Crystal	Symmetry	System	Method	Remark	Result	lab value
IrGa2Sn	#63	-	r²SCAN	-	convex hull distance ΔE_hull 115 meV per atom; cohesive energy E_c 4.28 eV atom⁻¹; N(E_F) 0.29 per eV per atom; Sommerfeld parameter γ from the bare DOS at E_F 2.68 mJ/(mol K²); ρ 10.55 g/cm³; formation energy E_f calculated with spin–orbit coupling (SOC) -0.248 eV atom⁻¹	-
Sc2Pt5Al	Pbam	-	r²SCAN	-	convex hull distance ΔE_hull 3 meV per atom; cohesive energy E_c 6.21 eV atom⁻¹; N(E_F) 0.58 per eV per atom; Sommerfeld parameter γ from the bare DOS at E_F 10.96 mJ/(mol K²); ρ 14.34 g/cm³; formation energy E_f calculated with spin–orbit coupling (SOC) -1.167 eV atom⁻¹	-
SrNiIr2Ga4	#166	-	r²SCAN	-	convex hull distance ΔE_hull 72 meV per atom; cohesive energy E_c 4.52 eV atom⁻¹; N(E_F) 0.40 per eV per atom; Sommerfeld parameter γ from the bare DOS at E_F 7.52 mJ/(mol K²); ρ 9.61 g/cm³; formation energy E_f calculated with spin–orbit coupling (SOC) -0.505 eV atom⁻¹	-
BiCrO4	#13	-	r2SCAN+U+rVV10	-	convex hull distance ΔE_hull 59 meV per atom; N(E_F) 0.06 per eV per atom; Sommerfeld parameter γ from the bare DOS at E_F 0.84 mJ/(mol K²); ρ 6.24 g/cm³; formation energy E_f calculated with spin–orbit coupling (SOC) -1.545 eV atom⁻¹	-
Ti4SnN2Se	P-6m2	-	r²SCAN	-	convex hull distance ΔE_hull 43 meV per atom; cohesive energy E_c 5.62 eV atom⁻¹; N(E_F) 0.52 per eV per atom; Sommerfeld parameter γ from the bare DOS at E_F 9.92 mJ/(mol K²); ρ 6.26 g/cm³; formation energy E_f calculated with spin–orbit coupling (SOC) -1.354 eV atom⁻¹	-
Y4Ru3Au	#123	-	r²SCAN	-	convex hull distance ΔE_hull 5 meV per atom; cohesive energy E_c 5.34 eV atom⁻¹; N(E_F) 0.42 per eV per atom; Sommerfeld parameter γ from the bare DOS at E_F 7.92 mJ/(mol K²); ρ 8.72 g/cm³; formation energy E_f calculated with spin–orbit coupling (SOC) -0.497 eV atom⁻¹	-
SZO (SrZrO3)	#74	-	PBEsol	-	lowest zone-centre optic mode frequency (negative when imaginary) 69.96 cm⁻¹; orientation-averaged linear thermal expansion coefficient α_L(300 K) 7.164 ppm/°C; Grüneisen parameter at 300 K 1.375; isobaric heat capacity at 300 K 103.50 J/(mol K); S(298.15 K) 118.80 J/(mol K)	SrZrO3 (Pnma): linear thermal expansion coefficient = 8.77 10⁻⁶/K (295 K, compiled room-temperature measurements), heat capacity = 103.4 J/(mol K) (298 K), standard entropy = 115.1 J/(mol K) (298 K)
B4CN2	#74	-	a learned potential, harmonic, on a structure that the potential relaxed and DFT didn't	-	ω_upper/ω_lower of the lowest phonon gap (MLIP, 1 if none) 1; zero-point vibrational energy (ZPVE) from a machine-learning interatomic potential 145.7 meV per atom; vibrational entropy at 298 K by a learned potential 31.5 J/(mol K)	-
UScPt6	#123	-	r²SCAN	-	convex hull distance ΔE_hull 0.0 meV per atom; cohesive energy E_c 6.45 eV atom⁻¹; N(E_F) 0.43 per eV per atom; Sommerfeld parameter γ from the bare DOS at E_F 8.00 mJ/(mol K²); ρ 17.97 g/cm³; formation energy E_f calculated with spin–orbit coupling (SOC) -0.985 eV atom⁻¹	-
Rb2Cu2Cl5	Ima2	-	r2SCAN+U+rVV10	-	convex hull distance ΔE_hull 18 meV per atom; N(E_F) 0.26 per eV per atom; Sommerfeld parameter γ from the bare DOS at E_F 5.58 mJ/(mol K²); ρ 3.37 g/cm³	-
layered perovskite Sr2MoO4	-	+1% [001] uniaxial strain	PBEsol+DMFT	-	γ 11.046 mJ/(mol K²)	Sr2MoO4 (I4/mmm): Sommerfeld coefficient = 11.97 mJ/(mol K²) (below 10 K, by heat-pulse calorimetry, on a polycrystal)
Ce4PaP5	#87	-	r²SCAN	-	convex hull distance ΔE_hull 10 meV per atom; cohesive energy E_c 5.62 eV atom⁻¹; N(E_F) 0.70 per eV per atom; Sommerfeld parameter γ from the bare DOS at E_F 16.6 mJ/(mol K²); ρ 6.27 g/cm³; formation energy E_f calculated with spin–orbit coupling (SOC) -1.703 eV atom⁻¹	-
Ba2Zn5In3	P-4m2	-	r²SCAN	-	convex hull distance ΔE_hull 99 meV per atom; cohesive energy E_c 2.18 eV atom⁻¹; N(E_F) 0.47 per eV per atom; Sommerfeld parameter γ from the bare DOS at E_F 11.0 mJ/(mol K²); ρ 6.35 g/cm³	-
Zn3Al12Ge	P4/mmm	-	r²SCAN	-	convex hull distance ΔE_hull 70 meV per atom; cohesive energy E_c 3.14 eV atom⁻¹; N(E_F) 0.35 per eV per atom; Sommerfeld parameter γ from the bare DOS at E_F 13.1 mJ/(mol K²); ρ 3.88 g/cm³	-
amorphous Si76Zr24 oxide	-	-	r2SCAN+rVV10	a learned potential made the glass; the cells have voids	vibrational entropy at 300 K 1.86 k_B per atom; zero-point energy 95.7 meV per atom	-
PdCrF6	P-1	-	r2SCAN+U	-	C_V at 50 K 24.0 J/(mol K); C_V at 100 K 71.2 J/(mol K); C_V at 200 K 134.4 J/(mol K); C_V at 298 K 163.2 J/(mol K); C_V at 600 K 188.8 J/(mol K); C_V at 1000 K 196.0 J/(mol K)	-
NaGaCr2O8	#12	-	r²SCAN	-	vib. entropy (50 K) 18 J/(mol K); vib. entropy (100 K) 64 J/(mol K); vib. entropy (200 K) 158 J/(mol K); vib. entropy (298 K) 238 J/(mol K); vib. entropy (600 K) 408 J/(mol K); vib. entropy (1000 K) 551 J/(mol K)	-
ordered VTe1.75Se0.25	#156	-	PBEsol+DMFT	-	γ 35.46 mJ/(mol K²)	-
amorphous 77SnO2·23ZrO2	-	-	r2SCAN+rVV10	a learned potential made the glass	vibrational entropy at 300 K 2.33 k_B per atom; zero-point energy 68.7 meV per atom	-
VNi2P2	P-3m1	-	r²SCAN	-	convex hull distance ΔE_hull 68 meV per atom; cohesive energy E_c 4.78 eV atom⁻¹; N(E_F) 0.73 per eV per atom; Sommerfeld parameter γ from the bare DOS at E_F 8.60 mJ/(mol K²); ρ 5.98 g/cm³	-
MnTh3N6	#36	-	r²SCAN	-	convex hull distance ΔE_hull 59 meV per atom; cohesive energy E_c 6.40 eV atom⁻¹; N(E_F) 0.26 per eV per atom; Sommerfeld parameter γ from the bare DOS at E_F 6.2 mJ/(mol K²); ρ 8.98 g/cm³; formation energy E_f calculated with spin–orbit coupling (SOC) -1.422 eV atom⁻¹	-
TaCoNi2	-	film, in (100) orientation,, around 7 Å in thickness	PBEsol+DMFT	-	γ 14.740 mJ/(mol K²)	-
La6Ag2Au	#164	-	r²SCAN	-	convex hull distance ΔE_hull 65 meV per atom; cohesive energy E_c 3.90 eV atom⁻¹; N(E_F) 0.92 per eV per atom; Sommerfeld parameter γ from the bare DOS at E_F 19.62 mJ/(mol K²); ρ 7.55 g/cm³; formation energy E_f calculated with spin–orbit coupling (SOC) -0.269 eV atom⁻¹	-
YAgTeSe	#35	-	r2SCAN+rVV10	-	vib. entropy (50 K) 34.0 J/(mol K); vib. entropy (100 K) 79.6 J/(mol K); vib. entropy (200 K) 140.8 J/(mol K); vib. entropy (298 K) 178.8 J/(mol K); vib. entropy (600 K) 247.6 J/(mol K); vib. entropy (1000 K) 298.4 J/(mol K)	-
MgGa2As2	#10	-	r²SCAN	-	convex hull distance ΔE_hull 105 meV per atom; cohesive energy E_c 3.03 eV atom⁻¹; N(E_F) 0.05 per eV per atom; Sommerfeld parameter γ from the bare DOS at E_F 0.55 mJ/(mol K²); ρ 4.96 g/cm³	-
Ca3Mg	#123	-	r²SCAN	-	convex hull distance ΔE_hull 15 meV per atom; cohesive energy E_c 2.02 eV atom⁻¹; N(E_F) 1.02 per eV per atom; Sommerfeld parameter γ from the bare DOS at E_F 9.64 mJ/(mol K²); ρ 1.61 g/cm³	-
La5Ag2Sb	#140	-	r²SCAN	-	convex hull distance ΔE_hull 41 meV per atom; cohesive energy E_c 3.99 eV atom⁻¹; N(E_F) 1.00 per eV per atom; Sommerfeld parameter γ from the bare DOS at E_F 18.80 mJ/(mol K²); ρ 6.89 g/cm³; formation energy E_f calculated with spin–orbit coupling (SOC) -0.502 eV atom⁻¹	-
GeSiSe3	P-31m	-	r2SCAN+rVV10	-	vib. entropy (50 K) 24.5 J/(mol K); vib. entropy (100 K) 69.0 J/(mol K); vib. entropy (200 K) 134.5 J/(mol K); vib. entropy (298 K) 179.0 J/(mol K); vib. entropy (600 K) 262.0 J/(mol K); vib. entropy (1000 K) 325.0 J/(mol K)	-
Ti3In5	#11	-	r²SCAN	-	convex hull distance ΔE_hull 170 meV per atom; cohesive energy E_c 3.34 eV atom⁻¹; N(E_F) 0.54 per eV per atom; Sommerfeld parameter γ from the bare DOS at E_F 10.08 mJ/(mol K²); ρ 7.31 g/cm³	-
Ta2Ru3C2N3	#156	-	PBEsol+DMFT	-	γ 10.78 mJ/(mol K²)	-
Rh3SnBi2	Cmcm	-	r²SCAN	-	convex hull distance ΔE_hull 8 meV per atom; cohesive energy E_c 4.32 eV atom⁻¹; N(E_F) 0.48 per eV per atom; Sommerfeld parameter γ from the bare DOS at E_F 6.78 mJ/(mol K²); ρ 11.51 g/cm³; formation energy E_f calculated with spin–orbit coupling (SOC) -0.236 eV atom⁻¹	-
MgTaCo2	Fm-3m	on the lattice of MgZrCo2	PBEsol+DMFT	-	γ 21.432 mJ/(mol K²)	-